{"compound": "AgHg2BS4", "space_group": "Pmn2_1", "system": "Ag antisite on the Hg site (Ag_Hg), under the most favorable growth conditions for the defect", "method": "r2SCAN with HSE06 band edges", "formation energy E_f of the defect with charge +3 for a Fermi level at the top of the valence band [eV]": 0.83, "formation energy E_f of the defect with charge +2 for a Fermi level at the top of the valence band [eV]": 0.42, "formation energy E_f of the defect with charge +1 for a Fermi level at the top of the valence band [eV]": 0.23, "formation energy E_f of the defect with charge 0 for a Fermi level at the top of the valence band [eV]": 0.90, "formation energy E_f of the defect with charge -1 for a Fermi level at the top of the valence band [eV]": 0.97}
{"compound": "Bi2GeSe4", "space_group": "R-3m", "system": "Bi vacancy, in the growth that favours it most", "method": "r2SCAN+rVV10 with HSE06 band edges", "remark": "further charges may be stable", "formation energy E_f of the defect with charge +3 for a Fermi level at the top of the valence band [eV]": 1.43, "formation energy E_f of the defect with charge +2 for a Fermi level at the top of the valence band [eV]": 1.67, "formation energy E_f of the defect with charge +1 for a Fermi level at the top of the valence band [eV]": 1.64, "formation energy E_f of the defect with charge -3 for a Fermi level at the top of the valence band [eV]": 1.77}
{"compound": "SrMnSeO6", "space_group": "P312", "method": "r2SCAN+U", "first-neighbor distance r(Se–O) [Å]": 1.80, "first-neighbor distance r(Mn–O) [Å]": 1.90, "first-neighbor distance r(Sr–O) [Å]": 2.51}
{"compound": "SrYMnSe4", "space_group": "P2_1/m", "method": "r2SCAN+rVV10", "shear modulus [GPa]": 16.1, "Young's modulus [GPa]": 43.4, "Poisson ratio": 0.35, "ρ [g/cm3]": 5.17, "modulus of hydrostatic compression [GPa]": 47.3, "elastic anisotropy (universal index)": 4.8}
{"compound": "Pt (001) in contact with InTaO4 (010)", "method": "r2SCAN+rVV10 with HSE06 band edges", "n-SBH [eV]": 2.22}
{"compound": "orthorhombic Sb2Se3", "space_group": "Pnma", "measured": "smallest direct gap = 1.22 eV, band gap = 1.2 eV (orthorhombic)", "method": "r2SCAN+rVV10", "calculated minimum direct band gap [eV]": 0.52, "calculated SOC-corrected band gap [eV]": 0.43}
{"compound": "Mg3Zn2Se2Te3", "space_group": "Imm2", "system": "at the lattice parameters of Cd3Zn2Se2Te3", "method": "PBEsol", "frequency of the lowest Γ-point optical mode (negative values denote imaginary frequencies) [cm^-1]": 35.33}
{"compound": "MgPt5P", "space_group": "P4/mmm", "method": "PBEsol", "frequency of the lowest Γ-point optical mode (negative values denote imaginary frequencies) [cm^-1]": 71.23}
{"compound": "Ga2Te5", "space_group": "I4/m", "system": "Lu substituting for Te (Lu_Te) (4-fold site), on 1 of 20 sublattice sites", "measured": "Ga2Te5 (I4/m): smallest direct gap = 1.36 eV (film, optical absorption corrected for scattering)", "method": "HSE06", "calculated widest band gap in the vicinity of the Fermi level [eV]": 1.244, "calculated E_gap (HOMO-LUMO) [eV]": 0.000}
{"compound": "Ta3GeB2", "space_group": "P6_3/mmc", "method": "r2SCAN", "main component V_zz of the EFG tensor at Ge [×10²¹ V/m²]": -14.2, "(V_xx − V_yy)/V_zz at the Ge site": 0.00, "abs(C_Q) for Ge [MHz]": 67.2, "Ge NQR frequency ν_NQR (highest line) [MHz]": 11.2, "main component V_zz of the EFG tensor at B [×10²¹ V/m²]": 0.07, "(V_xx − V_yy)/V_zz at the B site": 0.00}
{"compound": "C3H5N7O5", "space_group": "P2_1", "method": "r2SCAN+rVV10 shifted to the HSE06 gap", "long-wavelength refractive index": 1.74, "optical permittivity ε_opt": 3.03, "index of refraction n for 589 nm light": 1.78, "long-wavelength birefringence": 0.231, "birefringence Δn at 589 nm": 0.234, "Abbe coefficient": 26}
{"compound": "NaTlNiF6", "space_group": "P-31c", "method": "r2SCAN+U", "main component V_zz of the EFG tensor at Ni [×10²¹ V/m²]": 0.064, "(V_xx − V_yy)/V_zz at the Ni site": 0.00, "abs(C_Q) for Ni [MHz]": 0.250, "Ni NQR frequency ν_NQR (highest line) [MHz]": 0.125, "main component V_zz of the EFG tensor at F [×10²¹ V/m²]": -8.70, "(V_xx − V_yy)/V_zz at the F site": 0.82}
{"compound": "Rh2CrGa", "space_group": "Fm-3m", "method": "r2SCAN", "R at λ = 450 nm [%]": 52, "R at λ = 550 nm [%]": 55, "R at λ = 633 nm [%]": 61, "R at λ = 650 nm [%]": 62}
{"compound": "CsCd4Fe5S12", "space_group": "P1", "method": "r2SCAN", "site magnetic moment (max.) [Bohr magnetons]": 3.52, "volume magnetization μ_0M [T]": 0.00, "energetic preference for ferromagnetism over the lowest-lying alternative ordering [meV per magnetic atom]": -332}
{"compound": "YCoRu", "space_group": "Imma", "method": "r2SCAN", "main component V_zz of the EFG tensor at Ru [×10²¹ V/m²]": -2.65, "(V_xx − V_yy)/V_zz at the Ru site": 0.13, "abs(C_Q) for Ru [MHz]": 29.4, "Ru NQR frequency ν_NQR (highest line) [MHz]": 8.80}
{"compound": "Bi4Te5S", "space_group": "R-3m", "method": "optB86b-vdW", "calculated bandgap [eV]": 0.26}
{"compound": "Al3O3N", "space_group": "R-3m", "system": "N vacancy defect (v_N)", "method": "r2SCAN with HSE06 band edges", "remark": "further charges may be stable", "transition level ε(+3/+2) measured from the VBM [eV]": 1.14, "transition level ε(+3/+2) measured down from the CBM [eV]": 4.71, "transition level ε(+2/+1) measured from the VBM [eV]": 1.72, "transition level ε(+2/+1) measured down from the CBM [eV]": 4.13, "transition level ε(+1/0) measured from the VBM [eV]": 5.21, "donor ionization energy (+1/0) [eV]": 0.64}
{"compound": "Y3AlO6(010) surface", "space_group": "Cmc2_1", "system": "2 O termination above O, from the bulk band edges", "method": "HSE06", "E_vac − E_VBM [eV]": 7.97}
{"compound": "TiMnAs2", "space_group": "P-3m1", "method": "r2SCAN", "R at λ = 450 nm [%]": 43, "R at λ = 550 nm [%]": 48, "R at λ = 633 nm [%]": 50, "R at λ = 650 nm [%]": 50}
{"compound": "Ti3CoZn2", "space_group": "P4/mmm", "method": "r2SCAN", "net spin moment [μ_B/atom]": 0.24}
{"compound": "K3LaSm2S6", "space_group": "C2/m", "method": "r2SCAN+rVV10", "electron effective mass along b [m_e]": 0.56, "effective mass m_n* for electrons 3° away from the a axis [m_e]": 0.57, "electron effective mass at 3° from the normal to the ab plane [m_e]": 0.71}
{"compound": "monoclinic Cu2SiS3", "system": "mobile electrons", "method": "HSE06 + SOC", "absolute Seebeck coefficient S(T = 900 K) at doping level N = 1e+18 cm⁻³ [μV K⁻¹]": -704, "absolute Seebeck coefficient S(T = 900 K) at doping level N = 1e+19 cm⁻³ [μV K⁻¹]": -505, "absolute Seebeck coefficient S(T = 900 K) at doping level N = 1e+20 cm⁻³ [μV K⁻¹]": -309, "absolute Seebeck coefficient S(T = 900 K) at doping level N = 1e+21 cm⁻³ [μV K⁻¹]": -122}
{"compound": "MnSn2Cl6", "space_group": "P4_2/mnm", "method": "r2SCAN+U+rVV10", "spacing between the uppermost valence band and the next one of like spin [eV]": 0.06}
{"compound": "WMoNi2", "space_group": "Pm", "method": "r2SCAN", "W 5d orbital occupancy per atom": 5.0, "mean energy of the filled tungsten 5d states measured from the Fermi level [eV]": -2.98, "Mo 4d orbital occupancy per atom": 5.3, "mean energy of the filled molybdenum 4d states measured from the Fermi level [eV]": -2.83, "Ni 3d orbital occupancy per atom": 8.8, "mean energy of the filled nickel 3d states measured from the Fermi level [eV]": -2.27}
{"compound": "Fe2Pt3Cu", "space_group": "P4/mmm", "method": "r2SCAN", "density of states at the Fermi energy including spin-orbit interaction [per eV per atom]": 0.60, "spin-orbit-corrected cohesive energy E_coh [eV per atom]": 5.04}
{"compound": "Ca4CuGa", "space_group": "I422", "method": "r2SCAN", "shear modulus [GPa]": 13.6, "Young's modulus [GPa]": 35.5, "Poisson ratio": 0.31, "ρ [g/cm3]": 2.73, "modulus of hydrostatic compression [GPa]": 30.6, "elastic anisotropy (universal index)": 0.10}
{"compound": "Pd6BBi2(111) surface", "space_group": "Fm-3m", "system": "9.6-Å-thick slab", "method": "vdW-DF2", "work function φ [eV]": 4.87}
{"compound": "CdZnSSe", "space_group": "R3m", "system": "sheared by +1.12% between the [1-100] and [0001] axes", "method": "r2SCAN", "harmonic mean of the directional hole effective masses [m_e]": 0.373, "strain energy per atom [meV atom⁻¹]": 0.144, "σ_shear [GPa]": 0.187}
{"compound": "BeHg3S4", "space_group": "I-42m", "system": "(100) surface, 14.0 Å film", "method": "PBEsol", "CBM depth below vacuum [eV]": 5.67}
{"compound": "Y2Pd3Si2", "space_group": "C2/m", "method": "r2SCAN", "C11 [GPa]": 194, "C12 [GPa]": 104, "C13 [GPa]": 52.4, "C22 [GPa]": 176, "C23 [GPa]": 102, "C33 [GPa]": 229}
{"compound": "V9Ir", "space_group": "C2/m", "method": "r2SCAN", "hyperbolic window width [eV]": 0.00, "mean interband ε″ (800–2500 nm)": 41}
{"compound": "Sc4GaN3", "space_group": "P63/mmc", "system": "W substituting for Sc (3-fold site), 12.5% W", "method": "MN15-L", "density of states within about 0.4 eV of the Fermi energy [states/eV per atom]": 0.268}